Simulation summary

monoclinic C15H14FeO4 (Cc) by r²SCAN+rVV10 -> energy above hull 222 meV/atom, cohesive energy 5.07 eV/atom, density 1.73 g/cm³
monoclinic KBN2H6 (P21), electrons in the conduction band by HSE06 + SOC -> Seebeck coefficient at 600 K (doping 1e+18 per cm³) -681 μV/K, Seebeck coefficient at 600 K (doping 1e+19 per cm³) -483 μV/K, Seebeck coefficient at 600 K (doping 1e+20 per cm³) -288 μV/K, Seebeck coefficient at 600 K (doping 1e+21 per cm³) -114 μV/K
tetragonal Ir2CdAl (P4/mmm) by vdW-DF3-opt2 -> density of states within about 0.2 eV of the Fermi level 0.359 states/eV per atom, mean Fermi velocity 6.847 10⁵ m/s
hexagonal UNiGa (P-62m) by r2SCAN -> permittivity at 633 nm (ε1) 2.9, permittivity at 633 nm (ε2) 28
tetragonal Ag4ZrS4 (I-42m) by r2SCAN -> shear modulus 14.4 GPa, Young's modulus 39.2 GPa, Poisson ratio 0.36, density 5.18 g/cm³, hydrostatic bulk modulus 43.4 GPa, universal anisotropy index 1.6
tetragonal LaSc4Zn5 (P4/mmm) by r2SCAN -> mean interband ε2 from 800 to 2500 nm 21
orthorhombic CsKBaCdBi2 (Pmc21) by r²SCAN+rVV10 -> mean Bader basin volume (Cs) 43.5 Å³, mean Bader basin volume (K) 26.8 Å³, mean Bader basin volume (Ba) 30.4 Å³, mean Bader basin volume (Cd) 30.0 Å³, mean Bader basin volume (Bi) 56.2 Å³
rutile-type rhodium dioxide by r2SCAN -> mean phonon frequency 433 cm-1, Debye temperature of the mean phonon frequency 831 K, widest phonon gap 141 cm-1, zero point energy 80.6 meV/atom, isochoric specific heat at 298 K 0.384 J/(g K)
cubic LaZn (110)/SiC (110) [F-43m] junction by r²SCAN+rVV10 (remark: this method failed a lab check: work of separation) -> work of separation 2.85 J/m²
monoclinic La4Ga2Ge5 (P2/m) by r2SCAN (remark: metallic, and in good metals electrons carry most of the heat) -> bulk over shear modulus 1.48, longitudinal sound speed 4.58 km/s, transverse sound speed 2.73 km/s, mean sound speed 3.03 km/s, Debye temperature 310 K, minimum lattice thermal conductivity 0.66 W/(m K)
cubic Sr3AlO (Pm-3m) by r²SCAN+rVV10 -> log moment slope with log volume 0.43, hydrostatic bulk modulus 44.4 GPa
tetragonal bismuth oxybromide (P4/nmm) by r²SCAN+rVV10 -> volume 21 Å³/atom; vs lab value: volume 20.64 Å³/atom (diffraction)
monoclinic SbNS2F6 (C2/m) by r²SCAN+rVV10 -> nearest neighbours (N–S) 1.49 Å, nearest neighbours (Sb–F) 1.89 Å
monoclinic Cu2VO3(AsO4) (Cm) by r2SCAN -> net magnetic moment 0.0 μB/atom
HgZnTe2 (Cm) by r²SCAN+rVV10 -> distance to the next valence band 0.01 eV
monoclinic CdNpVO6 (C2/c) by r²SCAN shifted to the HSE06 gap -> onset of direct absorption at 1 per μm 3.02 eV, calculated onset above band gap 0.13 eV, onset of direct absorption at 10 per μm 3.60 eV, direct absorption at 589 nm 0.00 per μm, efficiency of an ideal solar cell 0.5 μm thick by direct absorption 4.1 %